Simulation summary

WC gives CuV$_2$O$_6$ (P$\bar{1}$) a largest on-site spin moment of 0.550 μ_B. Measurements on CuV2O6 (P-1) find an ordered moment of 0.72 μB (for Cu, assuming one of two possible magnetic structures, extrapolated to 0 K, by neutron diffraction, on a powder).
HSE06+SOC gives InP/Zn0.25Mg0.75Se on InP(110) (remark: this method failed a lab check: barrier for electrons) a conduction band lineup (Zn$_{0.25}$Mg$_{0.75}$Se measured from InP) of 0.553 eV.
the study of a defect (r2SCAN+rVV10, against HSE06's band edges) predicts that a hydrogen interstitial defect in CdBe$_4$Te$_5$ (Imm2) has an E$_f$(defect) at E$_F$ = (E$_V$ + E$_C$)/2 for the most favorable chemical potentials of 1.45 eV.
r2SCAN+rVV10 predicts that Ba$_2$MgPd$_3$Sb$_4$ (P$\bar{4}$m2) has a cell volume per atom of 25.0 Å^3/atom.
r²SCAN gives Sc2O2S (P63/mmc) a dω/dP of the highest-frequency phonon of 2.7 cm-1/GPa, a γ$_i$ of the highest-frequency mode of 0.66, a smallest Gruneisen parameter of phonon modes at 50 cm-1 and above of 0.66 and a modulus of volume elasticity of 151 GPa.
r2SCAN+rVV10 predicts that SiS (Cmcm) has a bulk modulus K of 32 GPa.
r²SCAN predicts that Sr2Pt2Zn (Immm) has a N_4d(E$_F$) of Sr in states/(eV·Sr atom) of 0.44, a N_5d(E$_F$) of Pt in states/(eV·Pt atom) of 0.16 and a N_3d(E$_F$) of Zn in states/(eV·Zn atom) of 0.009.
SCAN+rVV10 predicts that a neutral Al vacancy (5-fold site) in BaAuAl6 (P4/mmm) (32-atom cell) has a D(E) averaged from about 0.4 eV below to about 0.4 eV above E$_F$ of 0.276 states/eV per atom.
r2SCAN with HSE06 band edges predicts that Tm on Sr's site in LiSr2(CN2)Br3 (Fd-3m) (in the growth that favours it most) (remark: further charges may be stable) has a formation energy in the +1 charge state with the Fermi level at the valence band maximum of -1.72 eV.
HSE gives CuAsS (P$\bar{3}$m1) a lowest Γ-point phonon frequency excluding acoustic modes (imaginary reported as negative) of 54.21 cm-1.
r2SCAN+rVV10 gives Pr3PtI3 (I4132) a density of states at the Fermi energy of 0.56 per eV per atom.
r2SCAN+rVV10 gives CuGaBrCl$_3$ (P1) (evaluated at temperature T = 300 K) a lattice thermal conductivity κ$_L$ in the a direction of 0.63 W/mK, a lattice thermal conductivity along the b axis of 0.63 W/mK and a phonon thermal conductivity parallel to c of 0.96 W/mK.
r2SCAN+rVV10 predicts that Pt$_{10}$InPb (Pmmm) has an enthalpy of formation of -0.16 eV/atom.
r²SCAN gives Ca$_2$AuAl$_3$ (P6$_3$/mmc) a real permittivity ε′ at 633 nm of -1.9 and an ε$_2$ at 633 nm of 19.
HSE gives tungsten on the antimony site in wurtzite-derived Mg$_2$SbN$_3$ (remark: further charges may be stable) a (1+/0) donor level above the valence band of 2.66 eV and a (1+/0) donor level below the conduction band of 0.04 eV.
HSE gives zinc-blende CdTe (F-43m) (+4.5% uniaxial strain along [110], other dimensions held) a computed bandgap energy of 1.28 eV. Experiment gives unstrained CdTe (cubic, F-43m) a band gap of 1.45 eV.